monoclinic C13H11NOS (P2_1, no. 4) by r²SCAN+rVV10 => calculated energy band gap 3.64 eV
orthorhombic molybdenum diphosphide (Cmc2_1, no. 36) by HSE12s => calculated energy band gap 0.00 eV; vs measured: band gap = 0 eV (orthorhombic Cmc21, metallic, no gap)
monoclinic Li5AlSi2O8 (C2, no. 5) by DFT (r2SCAN) => calculated energy band gap 5.47 eV
fluorite-type AuIn2, -0.8% uniaxial strain along [111] by r²SCAN+SOC => calculated energy band gap 0.00 eV; vs measured: unstrained AuIn2 (Fm-3m): band gap = 0 eV (a metal, no gap)
orthorhombic indium(II) sulfide (Pnnm, no. 58), +0.5% biaxial strain in the (001) plane by hybrid DFT (HSE06) => calculated energy band gap 2.20 eV; vs measured: unstrained InS (orthorhombic, Pnnm): band gap = 2.11 eV (single crystal, 10 K, optical absorption)
Hf3Pd4Bi2Sb2 (I-42m) by hybrid DFT (HSE06) => calculated energy band gap 0.45 eV
monoclinic MgCdSn4O6 (Pm, no. 6) by DFT-LDA (remark: doubtful: the gap is so narrow that the bands may be crossed or inverted) => calculated energy band gap 0.09 eV
CsCuZrS3 (Cmcm) by DFT (PBEsol) => calculated energy band gap 0.57 eV; vs measured: band gap = 1.42 eV (diffuse reflectance)
rhombohedral Cd2Sn2SeTe3 (R3m, no. 160) by rev-vdW-DF2 => calculated energy band gap 0.00 eV
rhombohedral ordered CdSe0.5Te0.5 (R3m, no. 160) by HISS => calculated energy band gap 1.33 eV
tetragonal Li3Mn4CuP4 (P4/nmm, no. 129) by hybrid DFT (HSE06) => calculated energy band gap 0.61 eV
monoclinic Tm5As2S4 (P2/m, no. 10) by DFT (r2SCAN) (remark: 4f levels left out) => calculated energy band gap 0.00 eV